Simulation summary

At the r2SCAN level, orthorhombic AlCr₂TiN₄ in Imma shows a calculated Eg of 0.00 eV.
In the lab, CsAuI3 (I4/mmm) shows a band gap of 1.06 eV (powder, optical absorption edge). According to r²SCAN0, tetragonal CsAuI₃ perovskite has a calculated Eg of 2.04 eV.
According to PBEsol, Mo5CoPd3Pt in Pmm2 (on the lattice of Cu5CoPd3Pt) has a calculated Eg of 0.00 eV.
According to DD-r²SCANH, orthorhombic MgCdZnS₃ in Imm2 has a calculated Eg of 3.76 eV.
According to r2SCAN, CsCeReN4 in P21/m has a calculated Eg of 1.43 eV.
At the GW (G0W0@HSE06) level, orthorhombic Ag₂CdSnS₄ in Ama2 (same cell size and shape as Ag₂ZnSnS₄) shows a calculated Eg of 1.23 eV.
According to r2SCAN, tetragonal Rb₂MnH₅ in P4/mmm has a calculated Eg of 0.64 eV.
At the r²SCAN+U level, BaAcFeO4 in I4mm shows a calculated Eg of 2.74 eV.
According to HSE06, orthorhombic TaW₂BC in Pmc2₁ has a calculated Eg of 0.00 eV.
According to HSE06, hexagonal Na₆CrP₄ in P6₃mc has a calculated Eg of 1.09 eV.
At the PBEsol+DMFT level, Mn3Co5Ni2 in P4/mmm (remark: not the ground state) shows a calculated Eg of 0.00 eV.
At the HSE06 level, hexagonal Pd₃Ag in P6₃/mmc shows a calculated Eg of 0.00 eV.
According to DD-r²SCANH, IrBiS in P213 (-2.4% uniaxial strain along [001]) has a calculated Eg of 1.23 eV.
At the HSE06 level, the (110) face of tetragonal TaPd in P4/nmm (slab thickness = 9.3 Å) shows a calculated Eg of 0.00 eV.
According to HSE06, tetragonal Tl₂HgSnTe₄ in I-42m has a calculated Eg of 0.46 eV.
At the HSE06 level, a randomly substituted solid solution of LaIn₀.₁₂₅Y₀.₈₇₅O₃ in Pnma shows a calculated Eg of 5.95 eV.
According to MS0, Pb5SSe4 in C2/m (+2% biaxial strain in the (001) plane, other dimensions held) has a calculated Eg of 0.57 eV.
At the HSE06 level, monoclinic WAs₂ in C2/m (biaxially strained by +0.5% in the (001) plane) shows a calculated Eg of 0.00 eV.
According to LDA, monoclinic Sr₂BrClI₂ in Cm has a calculated Eg of 3.90 eV.
At the r²SCAN+rVV10 level, monoclinic CuIn₃Te₅ in Cc shows a calculated Eg of 0.67 eV.
At the r2SCAN level, orthorhombic Dy₁₁Ni₄In₉ in Cmmm (remark: 4f levels left out) shows a calculated Eg of 0.00 eV.
According to HSE06, orthorhombic La₂PtAgZn₄ in Amm2 has a calculated Eg of 0.00 eV.
At the r2SCAN level, monoclinic La₅Zn₂Sn₅ in C2/m shows a calculated Eg of 0.00 eV.
At the HSE06 level, monoclinic RbNaFe₂Cl₈ in C2/m shows a calculated Eg of 3.66 eV.